Simulation summary

rhombohedral TiGaH₆ (space group R-3m, No. 166) was studied in HSE, where its theoretical band gap equals 0.00 eV. triclinic SrLa₅F₁₇ (space group P1, No. 1) was studied in HSE, where its theoretical band gap equals 8.88 eV. Within r²SCAN, a thin (101)-oriented layer of Mg₂HfZn₃ (about 12 Å thick ({310} on the underlying cubic axes), with Li for the outermost Mg) is found to have a theoretical band gap of 0.00 eV. Within HSE, a nanosheet of monoclinic ordered MoS₀.₅Te₁.₅ (space group C2/m, No. 12) (3 layers) is found to have a theoretical band gap of 1.03 eV. Sb4O5Br2 (space group P21/c) was studied in HSE, where its theoretical band gap equals 3.25 eV. As measured, it has a band gap of 3.4 eV (powder, UV-vis absorption edge). Within HSE, gamma-caesium lead triiodide (space group Pnma, No. 62) is found to have a theoretical band gap of 2.34 eV. Ru2TiMoSi4 (space group Pm) was studied in r²SCAN, where its theoretical band gap equals 0.00 eV. Within r2SCAN+rVV10, tetragonal KRbAl₂Si₂ (space group P4mm, No. 99) is found to have a theoretical band gap of 0.00 eV. Within HSE, K3SbO4 (space group P2/c) is found to have a theoretical band gap of 3.83 eV. Within HSE, orthorhombic CaB₂C₆ (space group Amm2, No. 38) is found to have a theoretical band gap of 0.94 eV. Within revPBE0, hexagonal Mg₃N₂ (trimagnesium dinitride) (space group P6₃/mmc, No. 194) (+2% biaxial strain in the (0001) plane) is found to have a theoretical band gap of 3.10 eV. When unstrained Mg3N2 (anti-bixbyite, Ia-3) is measured, the band gap is 2.8 eV. A (110) slab of cubic MgScZrIr (space group F-43m, No. 216) (18.8 Å film) was studied in optB86b-vdW, where its theoretical band gap equals 0.00 eV. Within DSH, tetragonal ordered CdS₀.₈Te₀.₂ (space group I-4m2, No. 119) is found to have a theoretical band gap of 1.66 eV. Measurements on CdS0.8Te0.2 (alloy) find an optical gap of 2.0 eV (film, direct allowed transition, Tauc plot). Within r2SCAN0, orthorhombic RbKZnGe (space group Amm2, No. 38) is found to have a theoretical band gap of 1.46 eV. Within r²SCAN, La3Rh2IrSn3 (space group P-62m) is found to have a theoretical band gap of 0.00 eV. tetragonal ZnIn₂SnN₄ (space group I-4, No. 82) (+6.75% shear strain between [100] and [001]) was studied in PBEsol+D3(BJ), where its theoretical band gap equals 0.00 eV. orthorhombic BeSe₂ (space group Pnnm, No. 58) was studied in HSE, where its theoretical band gap equals 1.13 eV. Within GGA-PBEsol, tetragonal BaRhIrSn₂ (space group P4/nmm, No. 129) is found to have a theoretical band gap of 0.00 eV. Within HSE, triclinic C₁₀H₁₅ClN₄O₂S (space group P-1, No. 2) is found to have a theoretical band gap of 2.73 eV. ZrFe5Si3 (space group P63/m) (no spin) was studied in r²SCAN, where its theoretical band gap equals 0.00 eV. monoclinic CdMoO₂(PO₄) (space group P2₁/c, No. 14) was studied in HSE, where its theoretical band gap equals 2.78 eV. Within HSE, Na2ZrBr6 (space group P-31m) is found to have a theoretical band gap of 3.85 eV. Within HSE, NaTlSeS2 (space group Cc) is found to have a theoretical band gap of 1.52 eV. hexagonal Ti₄AlGaO₂ (space group P-6m2, No. 187) (1 + 1 superlattice) was studied in DFT-LDA, where its theoretical band gap equals 0.00 eV.